NbRuPd2 in Pmma; r2SCAN; energy above hull: 76 meV/atom; cohesive energy: 5.52 eV/atom; states at Fermi level: 0.61 per eV per atom; unenhanced Sommerfeld coefficient: 5.76 mJ/(mol K²); density: 11.15 g/cm³
Nb4 Ta5 Ti4 in C2/m; r2SCAN; energy above hull: 50 meV/atom; cohesive energy: 6.44 eV/atom; states at Fermi level: 1.42 per eV per atom; unenhanced Sommerfeld coefficient: 43.6 mJ/(mol K²); density: 10.54 g/cm³; cohesive energy with spin-orbit coupling: 6.23 eV/atom
Ba2 Nb1 Np1 O6 in C2/m; r2SCAN; energy above hull: 37 meV/atom; cohesive energy: 6.43 eV/atom; states at Fermi level: 0.07 per eV per atom; unenhanced Sommerfeld coefficient: 1.7 mJ/(mol K²); density: 7.39 g/cm³; formation energy with spin-orbit coupling: -3.226 eV/atom
Eu2 K1 Mo1 O6 in C2/m; r2SCAN; energy above hull: 0.0 meV/atom; cohesive energy: 5.56 eV/atom; states at Fermi level: 0.92 per eV per atom; unenhanced Sommerfeld coefficient: 21.7 mJ/(mol K²); density: 5.94 g/cm³
Pt1 Sb3 Te4 Y8 in R-3m; r²SCAN+rVV10; energy above hull: 37 meV/atom; cohesive energy: 5.19 eV/atom; states at Fermi level: 0.36 per eV per atom; unenhanced Sommerfeld coefficient: 13.6 mJ/(mol K²); density: 6.38 g/cm³; formation energy with spin-orbit coupling: -1.484 eV/atom
Gd1 Rb1 Se2 in R-3m; r²SCAN+rVV10; isochoric heat capacity (50 K): 47.6 J/(mol K); isochoric heat capacity (100 K): 80.0 J/(mol K); isochoric heat capacity (200 K): 94.0 J/(mol K); isochoric heat capacity (298 K): 97.2 J/(mol K); isochoric heat capacity (600 K): 99.2 J/(mol K); isochoric heat capacity (1000 K): 99.6 J/(mol K)
Au5 Ga1 Mn1 in Cmcm; r2SCAN; energy above hull: 52 meV/atom; cohesive energy: 3.47 eV/atom; states at Fermi level: 0.30 per eV per atom; unenhanced Sommerfeld coefficient: 4.90 mJ/(mol K²); density: 14.86 g/cm³; formation energy with spin-orbit coupling: -0.160 eV/atom
Al8 Pd2 Zn1 in C2/m; r2SCAN; energy above hull: 54 meV/atom; cohesive energy: 3.81 eV/atom; states at Fermi level: 0.21 per eV per atom; unenhanced Sommerfeld coefficient: 5.4 mJ/(mol K²); density: 4.73 g/cm³
Cr2 Fe1 S4 in C2/m, (001) slab, 5.1 Å film; PBEsol+DMFT; electronic heat capacity coefficient γ: 11.480 mJ/(mol K²)
amorphous Si95Zr5 oxide; r²SCAN+rVV10 (remark: a learned potential made the glass); vibrational entropy at 300 K: 1.71 k_B per atom; zero-point energy: 103 meV/atom
Th3P4-type La3Te4; r²SCAN+rVV10; heat capacity at constant pressure at 300 K: 179.9 J/(mol K); specific heat at 300 K: 0.194 J/(g K); electrons part of heat capacity: 3.5 J/(mol K)
V1 W3 in P4/mmm; PBEsol+DMFT; electronic heat capacity coefficient γ: 3.860 mJ/(mol K²)
Cd2 Ni1 Y3 in P-3m1; PBEsol+DMFT; electronic heat capacity coefficient γ: 10.230 mJ/(mol K²)
Au1 Nb1 Zn1 in P4/nmm; r2SCAN; energy above hull: 73 meV/atom; cohesive energy: 3.92 eV/atom; states at Fermi level: 0.36 per eV per atom; unenhanced Sommerfeld coefficient: 2.52 mJ/(mol K²); density: 11.96 g/cm³; formation energy with spin-orbit coupling: -0.158 eV/atom
A15 Nb3Sb, at 2 GPa; PET-OMAD-S (machine-learned potential); lowest optical phonon at the zone centre (negative if imaginary): 110.2 cm⁻¹; mean linear thermal expansion coefficient at 300 K: 7.830 10⁻⁶/K; mean Grüneisen parameter at 300 K: 1.856; heat capacity at constant pressure at 300 K: 95.72 J/(mol K); entropy at 298.15 K: 129.64 J/(mol K) [experiment: Nb0.75Sb0.25 (alloy, Pm-3n) at ambient pressure: heat capacity 24.45 J/(mol K) (300 K, heat-pulse calorimetry)]
Al3 Ir2 Mg3 Rh1 in P-62m; PBEsol+DMFT; electronic heat capacity coefficient γ: 9.135 mJ/(mol K²)